Simulation summary

We ran r2SCAN+rVV10 on Mg3 Sb2 (R-3c) and found that its rate of change of the band gap with pressure is -121 meV/GPa, its calculated dE_g/d ln V is 4.50 eV, its calculated direct-gap volume deformation potential a_V is 4.50 eV and its bulk modulus −V(∂P/∂V) is 37.0 GPa. As measured, Mg3 Sb2 (trigonal CaAl2Si2-type, P-3m1) has a bulk modulus of 38 GPa (300 K, equation of state fit to powder XRD).
We ran HSE06+SOC on holes in PbC4NH5S2 (P-1) and found that its (PF/τ)_max (300 K) is 15 ×10¹⁰ W/(m K² s), its (PF/τ)_max (600 K) is 30 ×10¹⁰ W/(m K² s) and its (PF/τ)_max (900 K) is 38 ×10¹⁰ W/(m K² s).
When Cd1 Pt1 Rh1 Zn1 (Pmmm) is calculated with PBEsol, the intrinsic resistivity at 300 K is 5.0 micro-ohm cm.
We ran PET-OMat-S (machine-learned potential) on Bi1 C2 Lu4 Sn1 (P-6m2) (on the lattice of Lu4SnC2Sb) (remark: without LO-TO splitting) and found that its highest phonon wavenumber at q = 0 (without LO–TO splitting) is 480 cm-1.
When amorphous Si53Ca27Al20 oxynitride with 23% N is calculated with r2SCAN+rVV10 (remark: a learned potential made the glass), the density (d) is 2.847 g/cm^3, the Young's modulus of elasticity is 103.245 GPa, the mean cationic coordination number ⟨CN⟩ is 4.622, the mean bond length is 1.964 Å and the energy of formation from the elements is -2.695 eV atom⁻¹.
When Ag1 Br3 (R-3m) is calculated with optB88-vdW, the volume is 31.4 Å³/atom.
When F on C's site next to interstitial F in 4H-SiC (P63mc) is calculated with HSE06, the (+/2+) charge transition level above the VBM is 2.28 eV, the (+/2+) charge transition level below the CBM is 0.86 eV, the (0/+) charge transition level above the VBM is 2.71 eV and the (0/+) charge transition level below the CBM is 0.43 eV.
When Cs2RbUSe4 (P2/m) is calculated with r2SCAN+rVV10, the m_e* is 7.40 m0.
When Au3 Ba2 Zn2 (Cmcm) is calculated with r2SCAN, the Re ε_r at 633 nm wavelength is -7.0 and the imaginary part of the relative permittivity at 633 nm is 11.
When La1 Sr2 Zn3 (Cmmm) is calculated with r2SCAN, the N(E_F) is 0.65 per eV per atom.
When Ti5CuSb2 (I4/mcm) is calculated with r2SCAN, the vibrational contribution to the free energy at 50 K is 33 meV per atom, the vibrational contribution to the free energy at 100 K is 30 meV per atom, the vibrational contribution to the free energy at 200 K is 13 meV per atom, the vibrational contribution to the free energy at 298 K is -14 meV per atom, the vibrational contribution to the free energy at 600 K is -141 meV per atom and the vibrational contribution to the free energy at 1000 K is -369 meV per atom.
We ran r2SCAN+rVV10 on Am1 Cl4 (P-1) and found that its energy above the hull (EAH) is 60 meV per atom, its E_coh is 3.48 eV atom⁻¹, its theoretical density is 4.55 g/cm^3 and its ΔE_f with SOC is -1.925 eV atom⁻¹.